## InAlO2 [R-3m], neutral O interstitial, 28-atom cell
AM05 results
calculated max. energy gap near EF: 1.008 eV
calculated E_gap (HOMO-LUMO): 1.008 eV

## strontium platinum hydride Sr2PtH4 [I4/mmm], substitutional Ag impurity at the Pt site, 1 in every 5 substituted
DFT (PBEsol) results
calculated max. energy gap near EF: 1.268 eV
calculated E_gap (HOMO-LUMO): 0.000 eV

## beryllium cadmium tin arsenide BeCdSn2As4 [I-42m], substitutional Li impurity at the Be site, 1 in every 5 substituted
hybrid DFT (HSE06) results
calculated max. energy gap near EF: 0.551 eV
calculated E_gap (HOMO-LUMO): 0.000 eV

## LiNbO3-type MgTiO3 [R3c]
hybrid DFT (HSE06) results
calculated max. energy gap near EF: 5.043 eV
calculated E_gap (HOMO-LUMO): 5.043 eV
experiment: MgTiO3 (R-3): band gap = 3.7 eV (298 K)

## rhombohedral Bi2Se3 [R-3m], substitutional C impurity at the Se site (3-fold site), with 4.76% carbon
HSE06+D3(BJ) results
remark: doubtful: the moment doesn't fit the electron count, so bands are partly filled on this k-mesh
calculated max. energy gap near EF: 0.602 eV
calculated E_gap (HOMO-LUMO): 0.000 eV
M_tot per cell: 1.75 μB
largest atomic spin magnetic moment: 0.473 μB
experiment: undoped Bi2Se3 (tetradymite, R-3m): band gap = 0.27 eV (298 K)

## Li2O [Fm-3m], P substituting for Li, 1 in 32
DFT (PBEsol) results
calculated max. energy gap near EF: 1.520 eV
calculated E_gap (HOMO-LUMO): 1.520 eV
experiment: undoped Li2O (Fm-3m): band gap = 8.0 eV

## AgNCO [R-3], substitutional Co impurity at the Ag site, 1 in every 6 substituted
DSH results
calculated max. energy gap near EF: 3.433 eV
calculated E_gap (HOMO-LUMO): 3.433 eV
M_tot per cell: 2 μB
largest atomic spin magnetic moment: 2.234 μB

## HgCoC4N4Se4 [P1], substitutional O impurity at the N site, 1 in every 8 substituted
DD-r2SCANH results
remark: doubtful
calculated max. energy gap near EF: 1.483 eV

## gallium aluminum sulfide GaAlS3 [Pnma]
evGW0@r2SCAN results
calculated max. energy gap near EF: 4.439 eV
calculated E_gap (HOMO-LUMO): 4.439 eV

## Sr2SiS4 [Ama2], neutral vacant Si site, 28-atom simulation cell
DFT (r2SCAN) results
calculated max. energy gap near EF: 2.006 eV
calculated E_gap (HOMO-LUMO): 2.006 eV
experiment: undoped Sr2SiS4 (monoclinic P21/m): band gap = 4.35 eV (powder, diffuse reflectance)

## ilmenite ZnSnO3, substitutional W impurity at the Zn site, 1 in every 8 substituted
evGW@r2SCAN results
calculated max. energy gap near EF: 1.850 eV
calculated E_gap (HOMO-LUMO): 1.397 eV
experiment: undoped ZnSnO3 (R-3): band gap = 3.7 eV (powder, optical absorption)

## potassium chloride KCl3 [P-1], substitutional I impurity at the Cl site (4-fold site), 1 in every 24 substituted
DFT (PBEsol) results
calculated max. energy gap near EF: 1.899 eV
calculated E_gap (HOMO-LUMO): 1.899 eV